Computed values

At the DFT (PBEsol) level, luzonite-type InGa3P4 (P-43m) shows a mean linear expansion coefficient α at 300 K of 5.042 10⁻⁶/K, an average Grüneisen parameter at 300 K of 0.700, a Cp at 300 K of 177.04 J/(mol K) and a S at 298.15 K of 222.80 J/(mol K).

At the PET-OMAD-S (machine-learned potential) level, monteponite (cadmium monoxide) (CdO) (at 8 GPa) shows a mean linear expansion coefficient α at 300 K of 9.091 10⁻⁶/K, an average Grüneisen parameter at 300 K of 1.662, a Cp at 300 K of 44.40 J/(mol K) and a S at 298.15 K of 54.00 J/(mol K). Measurements on CdO (Fm-3m) at ambient pressure find a linear thermal expansion coefficient of 14.33 10⁻⁶/K (305 to 1005 K), a heat capacity of 43.4 J/(mol K) (298.15 K, evaluated compilation) and a standard entropy of 54.8 J/(mol K) (298.15 K, evaluated compilation).

At the DFT (PBEsol) level, Ru3OsAl4 (No. 229) shows a mean linear expansion coefficient α at 300 K of 7.755 10⁻⁶/K, an average Grüneisen parameter at 300 K of 1.878, a Cp at 300 K of 183.60 J/(mol K) and a S at 298.15 K of 207.84 J/(mol K).

According to DFT (PBEsol), GaAs (gallium monoarsenide) has a mean linear expansion coefficient α at 300 K of 6.199 10⁻⁶/K, an average Grüneisen parameter at 300 K of 0.756, a Cp at 300 K of 46.72 J/(mol K) and a S at 298.15 K of 66.08 J/(mol K). When GaAs (F-43m) is measured, the linear thermal expansion coefficient is 5.8 10⁻⁶/K (undoped), the Grüneisen parameter is 0.75 (high-temperature value, thermal expansion), the heat capacity is 46.2 J/(mol K) (298.15 K, evaluated compilation) and the standard entropy is 15.34 cal/(mol K) (single crystal, 298 K).

At the PET-OMAD-S (machine-learned potential) level, Ti2VB6 (No. 166) shows a mean linear expansion coefficient α at 300 K of 5.140 10⁻⁶/K, an average Grüneisen parameter at 300 K of 1.256, a Cp at 300 K of 133.11 J/(mol K) and a S at 298.15 K of 85.221 J/(mol K).

According to PET-OMAD-S (machine-learned potential), ordered Hf0.25Ti0.75C (No. 221) has a mean linear expansion coefficient α at 300 K of 7.021 10⁻⁶/K, an average Grüneisen parameter at 300 K of 1.621, a Cp at 300 K of 36.78 J/(mol K) and a S at 298.15 K of 30.88 J/(mol K).

According to PET-OMAD-S (machine-learned potential), CdGeO3 ilmenite (R-3) has a mean linear expansion coefficient α at 300 K of 8.188 10⁻⁶/K, an average Grüneisen parameter at 300 K of 1.394, a Cp at 300 K of 97.40 J/(mol K) and a S at 298.15 K of 101.00 J/(mol K).

At the DFT (PBEsol) level, TaP (tantalum monophosphide) (No. 43) shows a mean linear expansion coefficient α at 300 K of 4.987 10⁻⁶/K, an average Grüneisen parameter at 300 K of 1.412, a Cp at 300 K of 43.30 J/(mol K) and a S at 298.15 K of 48.38 J/(mol K).

According to PET-OMAD-S (machine-learned potential), BeZnTe2 (No. 115) has a mean linear expansion coefficient α at 300 K of 8.983 10⁻⁶/K, an average Grüneisen parameter at 300 K of 0.967, a Cp at 300 K of 90.48 J/(mol K) and a S at 298.15 K of 133.00 J/(mol K).

At the DFT (PBEsol) level, GaBP2 (No. 115) shows a mean linear expansion coefficient α at 300 K of 4.310 10⁻⁶/K, an average Grüneisen parameter at 300 K of 0.738, a Cp at 300 K of 76.64 J/(mol K) and a S at 298.15 K of 73.24 J/(mol K).

According to DFT (PBEsol), ordered GaSb0.5P0.5 (No. 115) has a mean linear expansion coefficient α at 300 K of 6.131 10⁻⁶/K, an average Grüneisen parameter at 300 K of 0.753, a Cp at 300 K of 46.18 J/(mol K) and a S at 298.15 K of 65.54 J/(mol K).

According to DFT (PBEsol), rock-salt YS (Fm-3m) (at 1.5 GPa) has a mean linear expansion coefficient α at 300 K of 10.02 10⁻⁶/K, an average Grüneisen parameter at 300 K of 1.746, a Cp at 300 K of 46.68 J/(mol K) and a S at 298.15 K of 58.60 J/(mol K).